DFT-r2SCAN predicts that MgSn$_2$O$_5$ (No. 63) has a bulk elastic modulus of 153 GPa.

SevenNet-0+D3(BJ) (machine-learned potential) gives K$_2$TeO$_4$ (No. 121) a bulk elastic modulus of 19 GPa.

r2SCAN+rVV10 predicts that ordered Mg$_{0.4}$Cd$_{0.6}$Se (No. 119) has a bulk elastic modulus of 52 GPa.

DFT-r2SCAN predicts that Ca4Ag2N (I41/amd) has a bulk elastic modulus of 45 GPa.

DFT-PBEsol predicts that LaAlO$_3$ (No. 11) has a bulk elastic modulus of 125 GPa. In the lab, LaAlO3 (rhombohedral perovskite, R-3c) shows a bulk modulus of 177 GPa (XRD).

DFT-r2SCAN predicts that Al$_{32}$O$_{47}$ (No. 5) has a bulk elastic modulus of 249 GPa.

r2SCAN+U gives TaNbVO6 (P-31c) a bulk elastic modulus of 220 GPa.

DFT-r2SCAN gives ScTiAg$_4$ (No. 123) a bulk elastic modulus of 109 GPa.

DFT-r2SCAN predicts that In2RuSbO8 (P2/c) has a bulk elastic modulus of 184 GPa.

DFT-r2SCAN gives Zr$_2$AuAl$_2$ (No. 12) a bulk elastic modulus of 127 GPa.

DFT-r2SCAN gives La$_3$RuSi (No. 221) a bulk elastic modulus of 59 GPa.

MS2 predicts that hedenbergite (CaFeSi$_2$O$_6$) has a bulk elastic modulus of 133 GPa. When it is measured, the bulk modulus is 117 GPa (monoclinic clinopyroxene, single crystal, 300 K, single-crystal XRD in diamond anvil cell).

MACE-MPA-0 (machine-learned potential) predicts that B$_6$P$_3$BiSb$_2$ (No. 156) has a bulk elastic modulus of 142 GPa.

DFT-r2SCAN gives LaZr2Pb (Cmcm) a bulk elastic modulus of 66 GPa.

DFT-r2SCAN gives Sr$_2$Pd$_2$Al (No. 43) a bulk elastic modulus of 54 GPa.

DFT-r2SCAN predicts that SrAgP (No. 194) has a bulk elastic modulus of 62 GPa.

PET-OMat-S (machine-learned potential) predicts that HfCuNi (No. 107) has a bulk elastic modulus of 146 GPa.

r2SCAN+U+rVV10 gives Mn$_4$(C$_2$O$_4$)(PO$_4$)$_2$·2H$_2$O (No. 14) a bulk elastic modulus of 67 GPa.

MACE-MPA-0 (machine-learned potential) gives Zr$_3$HfCN$_3$ (No. 107) a bulk elastic modulus of 254 GPa.

r2SCAN+rVV10 predicts that BaPtBi (No. 187) has a bulk elastic modulus of 57 GPa.

PET-OMAD-S (machine-learned potential) gives AuPd2In (P4/mmm) a bulk elastic modulus of 155 GPa.

DFT-r2SCAN gives V$_5$Mo$_4$Cr (No. 123) a bulk elastic modulus of 202 GPa.

DFT-r2SCAN predicts that BaMg$_5$Ga$_2$ (No. 71) has a bulk elastic modulus of 39 GPa.

DFT-r2SCAN predicts that Y3Ge4 (Cmcm) has a bulk elastic modulus of 80 GPa.

DFT-r2SCAN predicts that La3Au4Si2 (C2/m) has a bulk elastic modulus of 91 GPa.

DFT-r2SCAN gives YFe$_3$Si$_2$ (No. 194) a bulk elastic modulus of 124 GPa.

r2SCAN+U+rVV10 gives Cu$_3$Mg(OH)$_6$Cl$_2$ (No. 164) a bulk elastic modulus of 51 GPa.

DFT-r2SCAN gives Ni$_2$Ga$_2$Sn (No. 164) a bulk elastic modulus of 124 GPa.

r2SCAN+rVV10 gives Rb$_2$BaO$_2$ (No. 14) a bulk elastic modulus of 25 GPa.

r2SCAN+rVV10 predicts that Ba$_5$Ga$_4$Te$_4$S$_7$ (No. 44) has a bulk elastic modulus of 39 GPa.

DFT-r2SCAN predicts that VCr$_3$Rh$_{12}$ (No. 123) has a bulk elastic modulus of 240 GPa.

PBEsol+D3 predicts that Ba$_2$MgF$_6$ (No. 139) has a bulk elastic modulus of 70 GPa.